Calculated properties

## Zr2TaGa2 (P4/mbm)
r²SCAN results
average volume per atom: 18.7 Å^3/atom

## tetragonal PbTiO3 (P4mm)
PBEsol results
average volume per atom: 12.7 Å^3/atom
expt.: volume 12.63 Å³/atom (diffraction)

## Ta5Mo (P-3m1)
MACE-MPA-0 (machine-learned potential) results
average volume per atom: 17.8 Å^3/atom

## Hf2CN (I41/amd)
r²SCAN results
average volume per atom: 12.1 Å^3/atom

## CuAg2ZnGa (Imm2)
r²SCAN results
average volume per atom: 15.5 Å^3/atom

## W3Se2Te4 (P3m1), uniaxial strain ∥ [1-100]: -1.6%
r²SCAN+rVV10 results
average volume per atom: 24.5 Å^3/atom

## Pb5S2SeTe2 (C2/m)
PET-OMat-S (machine-learned potential) results
average volume per atom: 30.8 Å^3/atom

## Mg2Zn2S3Te (R3m), -0.75% biaxial strain parallel to (0001)
SevenNet-l3i5 (machine-learned potential) results
average volume per atom: 23.7 Å^3/atom